{"formula": "CsBiS2", "sg": "R3m", "xc": "RPA@r²SCAN", "remark": "doubtful: it includes the strain energy of another functional's geometry", "E_form [eV/atom]": -1.0}
{"formula": "InS", "sg": "P-6m2", "xc": "PBEsol+D3", "remark": "doubtful: it includes the strain energy of another functional's geometry", "E_form [eV/atom]": -0.6, "measured": "InS (Pnnm): formation enthalpy -138.1 kJ/mol (298.15 K)"}
{"formula": "Ba2BiTe", "sg": "C2/m", "xc": "r²SCAN+rVV10", "E_form [eV/atom]": -1.5}
{"formula": "CdF2·H2O", "sg": "Cmc21", "xc": "r²SCAN+rVV10", "E_form [eV/atom]": -1.7}
{"formula": "Ag8SnSe6", "sg": "Pmn2_1", "xc": "HSE06", "remark": "it relaxed far from the starting structure", "E_form [eV/atom]": -0.3, "measured": "formation enthalpy -320 kJ/mol, or -0.221 eV per atom (from the EMF of concentration cells)"}
{"formula": "IrInS", "sg": "Pmn2_1", "xc": "SOGGA", "E_form [eV/atom]": -0.3}
{"formula": "Hf2Nb2C2SeS", "sg": "P3m1", "case": "periodic 2/2 multilayer", "xc": "r²SCAN+rVV10", "remark": "doubtful: it includes the strain energy of another functional's geometry", "E_form [eV/atom]": -1.2}
{"formula": "CaCu4Au", "sg": "P-6m2", "xc": "r2SCAN", "E_form [eV/atom]": -0.2}
{"formula": "HfNi15Sn4", "sg": "P4/mmm", "xc": "r2SCAN", "E_form [eV/atom]": -0.2}
{"formula": "Na2CdPtO4", "sg": "P2/m", "xc": "r2SCAN", "E_form [eV/atom]": -1.3}
{"formula": "La2Ir3CuP4", "sg": "P-4m2", "xc": "r2SCAN", "E_form [eV/atom]": -1.1}
{"formula": "LiTiRhPb", "sg": "F-43m", "xc": "PET-OMAD-S+D3(BJ) (machine-learned potential)", "E_form [eV/atom]": -0.5}
{"formula": "Nb12O29", "sg": "C2/m", "xc": "r2SCAN", "E_form [eV/atom]": -2.9}
{"formula": "HfCuSn", "sg": "F-43m", "xc": "PBEsol", "E_form [eV/atom]": -0.2}
{"formula": "CaIn2Se4", "sg": "Cccm", "xc": "r²SCAN+rVV10", "E_form [eV/atom]": -1.1}
{"formula": "Sr8AuBi5", "sg": "I-4", "xc": "r²SCAN+rVV10", "E_form [eV/atom]": -1.1}
{"formula": "C12H32N2O20P4Sn6", "sg": "P-1", "xc": "r²SCAN+rVV10", "E_form [eV/atom]": -0.9}
{"formula": "Ti3Pt3SnSi2", "sg": "Imm2", "xc": "AM05", "remark": "doubtful: it includes the strain energy of another functional's geometry", "E_form [eV/atom]": -0.9}
{"formula": "YIG (Y3Fe5O12)", "xc": "r²SCAN0", "E_form [eV/atom]": -2.8, "measured": "formation enthalpy -4980 kJ/mol (cubic garnet, powder, 298 K, oxide melt drop solution calorimetry)"}
{"formula": "In3GaPSb3", "sg": "R3m", "xc": "r²SCAN+D4", "remark": "doubtful: it includes the strain energy of another functional's geometry", "E_form [eV/atom]": -0.2}
{"formula": "ZnGeAsP", "sg": "I2_12_12_1", "xc": "r²SCAN+rVV10", "E_form [eV/atom]": -0.2}
{"formula": "C2H4N4O3S", "sg": "P2_1/c", "xc": "r²SCAN+rVV10", "E_form [eV/atom]": -0.2}
{"formula": "K3Mo10O30", "sg": "C2/m", "xc": "rev-vdW-DF2", "E_form [eV/atom]": -2.1}
{"formula": "MgMoF6", "sg": "P-31c", "xc": "r²SCAN+U", "E_form [eV/atom]": -3.2}
{"formula": "C3H9Cl3GaOP", "sg": "Cc", "xc": "r²SCAN+rVV10", "E_form [eV/atom]": -0.7}
{"formula": "C12H7Br3O", "sg": "P-1", "xc": "r²SCAN+rVV10", "E_form [eV/atom]": 0.0}
{"formula": "Ca3Au3Zn2", "sg": "Cmcm", "xc": "r2SCAN", "E_form [eV/atom]": -0.7}
{"formula": "CaYRh6B4", "sg": "Pmmm", "xc": "r2SCAN", "E_form [eV/atom]": -0.7}
{"formula": "CaCu6As2", "sg": "P4/mmm", "xc": "r2SCAN", "E_form [eV/atom]": -0.3}
{"formula": "AgPF6", "sg": "R-3", "xc": "r2SCAN", "E_form [eV/atom]": -2.5}
{"formula": "CeMnSbO", "sg": "P4/nmm", "xc": "r2SCAN", "E_form [eV/atom]": -2.0}
{"formula": "AgCuO2", "sg": "P2_1/c", "xc": "r2SCAN", "E_form [eV/atom]": -0.5}